When VMo2NbO8 (P2/m) is calculated with DFT-PBEsol, the volume is 10.7 Å³ per atom. When the chromium titanium selenide CrTi$_3$Se$_8$ (R$\bar{3}$m, rhombohedral) is calculated with r²SCAN+rVV10, the volume is 22.2 Å³ per atom. When the plutonium platinum silicide Pu$_2$Pt$_3$Si$_5$ (Ibam, orthorhombic) is calculated with DFT-r2SCAN, the volume is 17.3 Å³ per atom. When SiGe (P3m1, trigonal) (under 1.5 GPa) is calculated with DFT-PBEsol, the volume is 20.9 Å³ per atom. We ran DFT-r2SCAN on intermetallic CaNi$_2$Ga$_2$ (I4/mmm, tetragonal) and found that its volume is 16.6 Å³ per atom. When HfTi$_3$CN$_3$ (P4/mmm, tetragonal) is calculated with vdW-DF2, the volume is 11.0 Å³ per atom. We ran r²SCAN+U on Cr12O17 (C2) and found that its volume is 10.0 Å³ per atom. We ran r²SCAN+U on Sr3Fe3NbSi2O14 (P321) and found that its volume is 13.4 Å³ per atom. We ran r²SCAN+rVV10 on rock-salt BiSc (Fm$\bar{3}$m, cubic) and found that its volume is 26.8 Å³ per atom. When Mg$_3$NCl$_2$I (Pm, monoclinic) is calculated with DFT-PBEsol, the volume is 23.3 Å³ per atom. When the rhodium zinc antimonide Rh$_3$Zn$_2$Sb (P$\bar{3}$m1, trigonal) (uniaxial strain ε = +2% along [11$\bar{2}$0]) is calculated with DFT-HSE06, the volume is 14.6 Å³ per atom. We ran r²SCAN+rVV10 on Al$_2$AsP (P$\bar{4}$m2, tetragonal) and found that its volume is 21.5 Å³ per atom. We ran DFT-r2SCAN on Ba2PdTaO6 (Fm-3m) and found that its volume is 13.8 Å³ per atom. When LiH$_4$PCO$_3$ (P2$_1$/c, monoclinic) (uniaxial strain ε = -2.4% along [010]) is calculated with HSE06+D3(BJ), the volume is 9.5 Å³ per atom. Measurements on unstrained LiH4PCO3 (P21/c) find a volume of 9.95 Å³/atom (85 K, diffraction). We ran DFT-r2SCAN on Gd3Mg3HgGa2 (P-62m) and found that its volume is 23.5 Å³ per atom. When KYMnSe3 (Cmcm) is calculated with r²SCAN+rVV10, the volume is 27.3 Å³ per atom. We ran DFT-r2SCAN on Ti$_2$La$_6$O$_5$S$_8$ (P2$_1$/m, monoclinic) and found that its volume is 19.9 Å³ per atom. When intermetallic NiCu$_3$ (P4/mmm, tetragonal) is calculated with PET-OMat-S (machine-learned potential), the volume is 11.5 Å³ per atom. When delafossite YCuO2 (R-3m) (-1.2% biaxial strain in the (10-10) plane) is calculated with DFT-HSE06, the volume is 15.1 Å³ per atom. When ZrSnSi2O8 (I-4) (-3% biaxial strain in the (001) plane) is calculated with DFT-PBEsol, the volume is 9.5 Å³ per atom. When CuPt-ordered In$_2$AsSb (R3m, rhombohedral) (under 6 GPa) is calculated with r²SCAN+D3(BJ), the volume is 28.5 Å³ per atom. We ran r²SCAN+rVV10 on Al$_2$ZnGeSb$_4$ (I$\bar{4}$, tetragonal) and found that its volume is 28.6 Å³ per atom. When beta′-MoO3 (P21/c) is calculated with DFT-r2SCAN, the volume is 13.4 Å³ per atom. Experimentally, it has a volume of 13.18 Å³/atom (diffraction). We ran DFT (LDA) on intermetallic LaPtPdAu (Pmmm, orthorhombic) and found that its volume is 18.5 Å³ per atom. When the lanthanum gold cadmium antimonide LaAuCdSb$_2$ (P3m1, trigonal) is calculated with DFT-HSE06, the volume is 29.8 Å³ per atom. When the gallium aluminum nitride GaAlN$_2$ (P4/mmm, tetragonal) (under 6 GPa) is calculated with WC, the volume is 8.8 Å³ per atom. We ran DFT-r2SCAN on the yttrium indium nitride YIn$_2$N$_3$ (P3m1, trigonal) and found that its volume is 15.3 Å³ per atom. We ran DFT-r2SCAN on Ba3CaSn3 (Cmcm) and found that its volume is 39.5 Å³ per atom. We ran PET-OMat-S (machine-learned potential) on Ti2TaNbCu8 (C2/m, #12) and found that its volume is 13.6 Å³ per atom. We ran DFT-r2SCAN on the palladium gold silicide Pd$_8$AuSi$_2$ (Immm, orthorhombic) and found that its volume is 14.9 Å³ per atom. We ran DFT-r2SCAN on the gallium titanium nitride GaTi$_8$N$_4$ (I4/m, tetragonal) and found that its volume is 12.5 Å³ per atom. We ran r²SCAN+U on the indium aluminum titanium oxide InAl$_2$TiO$_6$ (P1, triclinic) and found that its volume is 9.9 Å³ per atom.